Simulation summary

C18H10F3NO6S4 [#2] by DFT (LDA) => calculated lowest direct bandgap 0.876 eV
zirconium nitride bromide [#129] by rVV10+U => calculated lowest direct bandgap 2.219 eV
MgZnO2 [#123], uniaxial strain ε = -0.5% along [110] by evGW0@r²SCAN => calculated lowest direct bandgap 5.357 eV [measured: MgZnO2 (alloy, P63mc): band gap 4.5 eV (film)]
C10H10Br2N2Pd [#12], biaxial ε∥ = -3%, (100) plane by sX-LDA => calculated lowest direct bandgap 3.471 eV
PNO [I212121], -1.6% uniaxial strain along [100] by RS-DDH => calculated lowest direct bandgap 8.610 eV
silver metaantimonate [#12] by DFT-HSE06 => calculated lowest direct bandgap 1.693 eV [measured: AgSbO3 (Fd-3m): band gap 2.3 eV (powder, spectroscopic ellipsometry)]
In5P4Sb [I-4m2], -3% biaxial strain in the (001) plane, other dimensions held by HSE12 => calculated lowest direct bandgap 1.213 eV
Sr2CdO3 [#139], under 4 GPa pressure by DFT-PBEsol => calculated lowest direct bandgap 1.916 eV
Li2CaPbCl6 [#146], uniaxial strain ε = -1.5% along [0001] by DFT-HSE06 => calculated lowest direct bandgap 5.210 eV, strain energy 0.504 meV atom⁻¹, uniaxial stress (tension positive) -0.352 GPa
BaCa3Zn2N2As2 [#6] by HSEsol => calculated lowest direct bandgap 1.482 eV, median of the optical transition energies 4.372 eV
WSnS2Te2 [#5] by DFT-r2SCAN => calculated lowest direct bandgap 1.433 eV
ZnCN2 [I-42d] by r²SCANh => calculated lowest direct bandgap 5.075 eV